With r2SCAN meta-GGA, we obtain for Ca₂TaWN₅ (calcium tantalum tungsten nitride) (#36) (at 300 K) a lattice contribution to the thermal conductivity parallel to a of 8.1 W m⁻¹ K⁻¹, a lattice thermal conductivity κ_l in the b direction of 1.6 W m⁻¹ K⁻¹ and a c-axis phonon thermal conductivity k_ph of 2.6 W m⁻¹ K⁻¹.
With r2SCAN meta-GGA, we obtain for SrIn₂O₄ (strontium indium oxide) (#227) (at 300 K) a κ_L of 9.7 W m⁻¹ K⁻¹, a lattice contribution to thermal conductivity in the isotopically pure limit of 9.7 W m⁻¹ K⁻¹, a lattice contribution to the thermal conductivity with 100 nm grains of 5.3 W m⁻¹ K⁻¹, a lattice thermal diffusivity (D_lat) of 4.3 mm²/s, an isochoric volumetric heat capacity of 2.26 MJ/(m³ K) and a heat-capacity-weighted anharmonic phonon linewidth as a percentage of frequency of 2.1.
With r2SCAN+rVV10, we obtain for SiS₂O₈ (#12) (at 600 K) a c-axis phonon thermal conductivity k_ph of 7.3 W m⁻¹ K⁻¹.
With r2SCAN meta-GGA, we obtain for Gd6MoO12 (R-3) (at 600 K) a lattice contribution to the thermal conductivity parallel to a of 1.9 W m⁻¹ K⁻¹, a lattice thermal conductivity κ_l in the b direction of 1.9 W m⁻¹ K⁻¹ and a c-axis phonon thermal conductivity k_ph of 2.1 W m⁻¹ K⁻¹.
With r2SCAN+U, we obtain for inverse spinel Al₂NiO₄ (#91) (at 600 K) a κ_L of 15 W m⁻¹ K⁻¹, a lattice contribution to thermal conductivity in the isotopically pure limit of 15 W m⁻¹ K⁻¹, a lattice contribution to the thermal conductivity with 100 nm grains of 8.2 W m⁻¹ K⁻¹, a lattice thermal diffusivity (D_lat) of 3.7 mm²/s, an isochoric volumetric heat capacity of 4.00 MJ/(m³ K) and a heat-capacity-weighted anharmonic phonon linewidth as a percentage of frequency of 1.4.
Calculations on Sc₄SbN₃ (#194) (at 300 K) with r2SCAN meta-GGA (remark: metallic, and in good metals electrons carry most of the heat; the lattice part leaves out scattering by electrons, so may be too high) yield a lattice contribution to the thermal conductivity parallel to a of 13 W m⁻¹ K⁻¹, a lattice thermal conductivity κ_l in the b direction of 13 W m⁻¹ K⁻¹ and a c-axis phonon thermal conductivity k_ph of 4.9 W m⁻¹ K⁻¹.
Calculations on Li₂SnO₆H₆ (#14) (at 300 K) with r2SCAN meta-GGA yield a lattice contribution to the thermal conductivity parallel to a of 5.6 W m⁻¹ K⁻¹, a lattice thermal conductivity κ_l in the b direction of 4.3 W m⁻¹ K⁻¹ and a c-axis phonon thermal conductivity k_ph of 4.1 W m⁻¹ K⁻¹.
Calculations on Li2FeSiO4 (P21/c) (at 600 K) with r2SCAN+U yield a κ_L of 4.2 W m⁻¹ K⁻¹, a lattice contribution to thermal conductivity in the isotopically pure limit of 4.2 W m⁻¹ K⁻¹, a lattice contribution to the thermal conductivity with 100 nm grains of 3.2 W m⁻¹ K⁻¹, a lattice thermal diffusivity (D_lat) of 1.2 mm²/s, an isochoric volumetric heat capacity of 3.54 MJ/(m³ K) and a heat-capacity-weighted anharmonic phonon linewidth as a percentage of frequency of 3.7.
Calculations on Ge2TeS2 (Cc) (at 300 K) with r2SCAN+rVV10 yield a κ_L of 0.70 W m⁻¹ K⁻¹, a lattice contribution to thermal conductivity in the isotopically pure limit of 0.70 W m⁻¹ K⁻¹, a lattice contribution to the thermal conductivity with 100 nm grains of 0.57 W m⁻¹ K⁻¹, a lattice thermal diffusivity (D_lat) of 0.59 mm²/s, an isochoric volumetric heat capacity of 1.18 MJ/(m³ K) and a heat-capacity-weighted anharmonic phonon linewidth as a percentage of frequency of 3.0.
With r2SCAN+U+rVV10, we obtain for Mn5O9F (P1) (at 600 K) a κ_L of 16 W m⁻¹ K⁻¹, a lattice contribution to thermal conductivity in the isotopically pure limit of 16 W m⁻¹ K⁻¹, a lattice contribution to the thermal conductivity with 100 nm grains of 11 W m⁻¹ K⁻¹, a lattice thermal diffusivity (D_lat) of 4.4 mm²/s, an isochoric volumetric heat capacity of 3.52 MJ/(m³ K) and a heat-capacity-weighted anharmonic phonon linewidth as a percentage of frequency of 1.4.
With r2SCAN meta-GGA, we obtain for Sr₂LaTaN₄ (strontium lanthanum tantalum nitride) (#31) (at 600 K) a lattice contribution to the thermal conductivity parallel to a of 3.7 W m⁻¹ K⁻¹, a lattice thermal conductivity κ_l in the b direction of 2.6 W m⁻¹ K⁻¹ and a c-axis phonon thermal conductivity k_ph of 4.6 W m⁻¹ K⁻¹.
With r2SCAN+rVV10, we obtain for PtS₂ (platinum sulfide) (#166) (at 300 K) a lattice contribution to the thermal conductivity parallel to a of 130 W m⁻¹ K⁻¹, a lattice thermal conductivity κ_l in the b direction of 130 W m⁻¹ K⁻¹ and a c-axis phonon thermal conductivity k_ph of 1.6 W m⁻¹ K⁻¹. Measurements on PtS2 (P-3m1) find a thermal conductivity of 85.6 W/(m K) (film, 4 nm, in the basal plane, 295 K, optothermal Raman).
Calculations on Ca₂GaRhO₅ (calcium gallium rhodium oxide) (#36) (at 600 K) with r2SCAN meta-GGA yield a lattice contribution to the thermal conductivity parallel to a of 6.2 W m⁻¹ K⁻¹, a lattice thermal conductivity κ_l in the b direction of 2.2 W m⁻¹ K⁻¹ and a c-axis phonon thermal conductivity k_ph of 2.1 W m⁻¹ K⁻¹.
With r2SCAN meta-GGA, we obtain for BaAuO₂ (barium gold oxide) (#12) (at 300 K) a lattice contribution to the thermal conductivity parallel to a of 5.1 W m⁻¹ K⁻¹, a lattice thermal conductivity κ_l in the b direction of 2.5 W m⁻¹ K⁻¹ and a c-axis phonon thermal conductivity k_ph of 2.8 W m⁻¹ K⁻¹.
With r2SCAN meta-GGA, we obtain for ZnPdPt₂O₆ (zinc palladium platinum oxide) (#65) (at 300 K) a κ_L of 21 W m⁻¹ K⁻¹, a lattice contribution to thermal conductivity in the isotopically pure limit of 21 W m⁻¹ K⁻¹, a lattice contribution to the thermal conductivity with 100 nm grains of 11 W m⁻¹ K⁻¹, a lattice thermal diffusivity (D_lat) of 7.6 mm²/s, an isochoric volumetric heat capacity of 2.72 MJ/(m³ K) and a heat-capacity-weighted anharmonic phonon linewidth as a percentage of frequency of 1.3.
Calculations on Ba₂SrSc₂O₆ (barium strontium scandium oxide) (#139) (at 600 K) with r2SCAN meta-GGA yield a lattice contribution to the thermal conductivity parallel to a of 2.6 W m⁻¹ K⁻¹, a lattice thermal conductivity κ_l in the b direction of 2.6 W m⁻¹ K⁻¹ and a c-axis phonon thermal conductivity k_ph of 1.4 W m⁻¹ K⁻¹.
Calculations on BaMgSnSb₂ (barium magnesium tin antimonide) (#36) (at 300 K) with r2SCAN+rVV10 (remark: metallic, and in good metals electrons carry most of the heat; the lattice part leaves out scattering by electrons, so may be too high) yield a lattice contribution to the thermal conductivity parallel to a of 1.5 W m⁻¹ K⁻¹, a lattice thermal conductivity κ_l in the b direction of 1.2 W m⁻¹ K⁻¹ and a c-axis phonon thermal conductivity k_ph of 0.87 W m⁻¹ K⁻¹.
Calculations on VSiF₆ (#148) (at 300 K) with r2SCAN+U yield a κ_L of 8.8 W m⁻¹ K⁻¹, a lattice contribution to thermal conductivity in the isotopically pure limit of 8.8 W m⁻¹ K⁻¹, a lattice contribution to the thermal conductivity with 100 nm grains of 6.2 W m⁻¹ K⁻¹, a lattice thermal diffusivity (D_lat) of 3.3 mm²/s, an isochoric volumetric heat capacity of 2.68 MJ/(m³ K) and a heat-capacity-weighted anharmonic phonon linewidth as a percentage of frequency of 1.5.
With r2SCAN meta-GGA, we obtain for CuGeF₆ (#2) (at 600 K) a κ_L of 2.7 W m⁻¹ K⁻¹, a lattice contribution to thermal conductivity in the isotopically pure limit of 2.7 W m⁻¹ K⁻¹, a lattice contribution to the thermal conductivity with 100 nm grains of 2.5 W m⁻¹ K⁻¹, a lattice thermal diffusivity (D_lat) of 0.80 mm²/s, an isochoric volumetric heat capacity of 3.34 MJ/(m³ K) and a heat-capacity-weighted anharmonic phonon linewidth as a percentage of frequency of 6.5.
Calculations on AgCr₄SnSe₈ (silver chromium tin selenide) (#216) (at 300 K) with r2SCAN meta-GGA (remark: metallic, and in good metals electrons carry most of the heat; the lattice part leaves out scattering by electrons, so may be too high) yield a κ_L of 3.6 W m⁻¹ K⁻¹, a lattice contribution to thermal conductivity in the isotopically pure limit of 3.6 W m⁻¹ K⁻¹, a lattice contribution to the thermal conductivity with 100 nm grains of 2.2 W m⁻¹ K⁻¹, a lattice thermal diffusivity (D_lat) of 2.1 mm²/s, an isochoric volumetric heat capacity of 1.72 MJ/(m³ K) and a heat-capacity-weighted anharmonic phonon linewidth as a percentage of frequency of 1.3.
With r2SCAN+U, we obtain for ScNi₂SbO₆ (#146) (at 600 K) a lattice contribution to the thermal conductivity parallel to a of 6.2 W m⁻¹ K⁻¹, a lattice thermal conductivity κ_l in the b direction of 6.2 W m⁻¹ K⁻¹ and a c-axis phonon thermal conductivity k_ph of 6.7 W m⁻¹ K⁻¹.
Calculations on MnRhTiS₄ (manganese rhodium titanium sulfide) (#8) (at 300 K) with r2SCAN meta-GGA (remark: metallic, and in good metals electrons carry most of the heat; the lattice part leaves out scattering by electrons, so may be too high) yield a lattice contribution to the thermal conductivity parallel to a of 1.7 W m⁻¹ K⁻¹, a lattice thermal conductivity κ_l in the b direction of 2.8 W m⁻¹ K⁻¹ and a c-axis phonon thermal conductivity k_ph of 2.1 W m⁻¹ K⁻¹.
Calculations on CdLu₂S₄ thiospinel (at 300 K) with r2SCAN meta-GGA yield a κ_L of 7.3 W m⁻¹ K⁻¹, a lattice contribution to thermal conductivity in the isotopically pure limit of 7.4 W m⁻¹ K⁻¹, a lattice contribution to the thermal conductivity with 100 nm grains of 2.9 W m⁻¹ K⁻¹, a lattice thermal diffusivity (D_lat) of 4.6 mm²/s, an isochoric volumetric heat capacity of 1.59 MJ/(m³ K) and a heat-capacity-weighted anharmonic phonon linewidth as a percentage of frequency of 1.6.
With r2SCAN+rVV10, we obtain for RbKHg₂As₂ (rubidium potassium mercury arsenide) (#164) (at 300 K) (remark: metallic, and in good metals electrons carry most of the heat; the lattice part leaves out scattering by electrons, so may be too high) a κ_L of 1.3 W m⁻¹ K⁻¹, a lattice contribution to thermal conductivity in the isotopically pure limit of 1.3 W m⁻¹ K⁻¹, a lattice contribution to the thermal conductivity with 100 nm grains of 0.99 W m⁻¹ K⁻¹, a lattice thermal diffusivity (D_lat) of 0.99 mm²/s, an isochoric volumetric heat capacity of 1.34 MJ/(m³ K) and a heat-capacity-weighted anharmonic phonon linewidth as a percentage of frequency of 3.3.
With r2SCAN+U, we obtain for elpasolite CrNaRb₂F₆ (at 300 K) a κ_L of 2.6 W m⁻¹ K⁻¹, a lattice contribution to thermal conductivity in the isotopically pure limit of 2.6 W m⁻¹ K⁻¹, a lattice contribution to the thermal conductivity with 100 nm grains of 2.0 W m⁻¹ K⁻¹, a lattice thermal diffusivity (D_lat) of 1.1 mm²/s, an isochoric volumetric heat capacity of 2.45 MJ/(m³ K) and a heat-capacity-weighted anharmonic phonon linewidth as a percentage of frequency of 4.7.
With r2SCAN+U, we obtain for MnInGaO₄ (manganese indium gallium oxide) (#74) (at 600 K) a lattice contribution to the thermal conductivity parallel to a of 8.4 W m⁻¹ K⁻¹, a lattice thermal conductivity κ_l in the b direction of 9.0 W m⁻¹ K⁻¹ and a c-axis phonon thermal conductivity k_ph of 8.3 W m⁻¹ K⁻¹.